Pt₃PdSi₄S₄ in #146 by r2SCAN+rVV10 → formation energy -0.7 eV atom⁻¹
L12 trinickel aluminide, -0.8% isotropic strain within the (001) plane by EAM (force field) → V/N 11 Å3/atom
TaCu₆O₈ in #97 by DFT (r2SCAN) → net spin moment 0.0 μB/atom
Fm-3m Au(110) on Fm-3m Fe3Si(110) by r2SCAN+rVV10 → work of separation (WoS) 2.97 J/m^2, shortest interfacial contact distance 2.58 Å, Φ(Au) − Φ(Fe₃Si) 0.227 eV
KLaP2S6 in P21/c by hybrid DFT (HSE06) → calculated smallest direct gap 3.99 eV, calculated band gap with SOC 3.95 eV
Pd₆FeY in #123 by r2SCAN + SOC → Fe orbital moment for magnetization along the a axis 0.050 μB
Cr3Fe2N in P41212 by DFT (r2SCAN) → elastic modulus c11 239 GPa, elastic modulus c12 55.7 GPa, elastic modulus c13 91.8 GPa, elastic modulus c33 217 GPa, elastic modulus c44 123 GPa, elastic modulus c66 105 GPa
Ag₃Ti in #129 by DFT (r2SCAN) → V/N 17 Å3/atom
RbPuSnTe3 in P21/m by r2SCAN+rVV10 → magnitude of the Pu spin magnetic moment with spin-orbit coupling 4.78 μB, net spin moment with SOC 4.87 μB per formula unit
potassium monouranate in #139 by r2SCAN + SOC → intrinsic Seebeck coefficient at 900 K 707 μV/K
heptachromium tricarbide in #62 by DFT (PBEsol) → unit-cell edge length a 4.446 Å, unit-cell edge length b 6.844 Å, lattice constant c 11.946 Å [experimental value: a = 4.526, b = 7.01, c = 12.142 Å (diffraction, on the paper's own axes)]
ZnMo₃Si₅ in #5 by DFT (r2SCAN) → mean formation energy of a set of vacancies 2.28 eV
chromium diselenide in #164 by r2SCAN+rVV10 → formation energy -0.7 eV atom⁻¹
Au₂Sc₅Sb in #140 by DFT (r2SCAN) → V/N 22 Å3/atom
monoclinic Nb₆C₅ by DFT (r2SCAN) → width of the hyperbolic frequency range 0.00 eV, average interband dielectric loss factor ε″ over the 800–2500 nm band 44
SnIn₂Zr₉ in #123 by DFT (r2SCAN) → principal component of the electric field gradient at the indium site 0.07 ×10²¹ V/m², η of the EFG at In 0.00, In NQCC (absolute value) 1.25 MHz, highest In NQR frequency 0.209 MHz, principal component of the electric field gradient at the tin site 0.50 ×10²¹ V/m², η of the EFG at Sn 0.00
SnMgCu₂Te₄ in #82 by r2SCAN+rVV10 → E_hull 30 meV atom⁻¹, atomization energy per atom 3.30 eV atom⁻¹, mass density 5.50 g/cm^3, ΔEf with SOC -0.346 eV atom⁻¹
WY₂ in #139 by r2SCAN+SOC → density of states within about 0.2 eV of the Fermi energy 1.336 states/eV per atom, ⟨vF⟩ 3.158 10⁵ m/s
Al₃GaN₂As₂ in #6, neutral aluminum-on-gallium antisite (AlGa), supercell size: 32 atoms by r2SCAN+SOC → density of states within about 0.4 eV of the Fermi energy 0.027 states/eV per atom
Ga₃ScN₄ in #8, gallium monovacancy (VGa), on the 2a site, fractional coordinates 0.5, 0, 0.49 by hybrid DFT (HSE06) (remark: further charges may be stable) → ZPL position for hole capture by a center of charge -2 1.73 eV, reorganization energy for hole capture by the q = -2 defect 0.53 eV, mean energy of the phonons coupled to hole capture by a centre of charge -2 61 meV, lower-bound Huang-Rhys factor for capture of a hole by the defect with charge -2 8.7, crossing-point barrier for nonradiative multiphonon hole capture by the center in charge state -2 0.68 eV, emission peak energy for radiative hole capture in charge state -2 1.20 eV
AlInZn₃O₆ in #160 by DFT (r2SCAN) → ⟨V_Bader⟩(Zn) 10.3 Å^3, ⟨V_Bader⟩(In) 11.5 Å^3, ⟨V_Bader⟩(Al) 3.5 Å^3, ⟨V_Bader⟩(O) 13.3 Å^3
Al₆PdY₂Si₄ in #166 by DFT (r2SCAN) → Si 3p orbital occupancy per atom 3.2, occupied Si 3p band centre relative to EF -3.36 eV
SrAu2O2 in I41/amd by SevenNet-l3i5 (machine-learned potential) → lowest zone-centre optic mode frequency (negative when imaginary) -88.23 cm⁻¹
PdCaO₃ in #182 by hybrid DFT (HSE06) → V/N 14 Å3/atom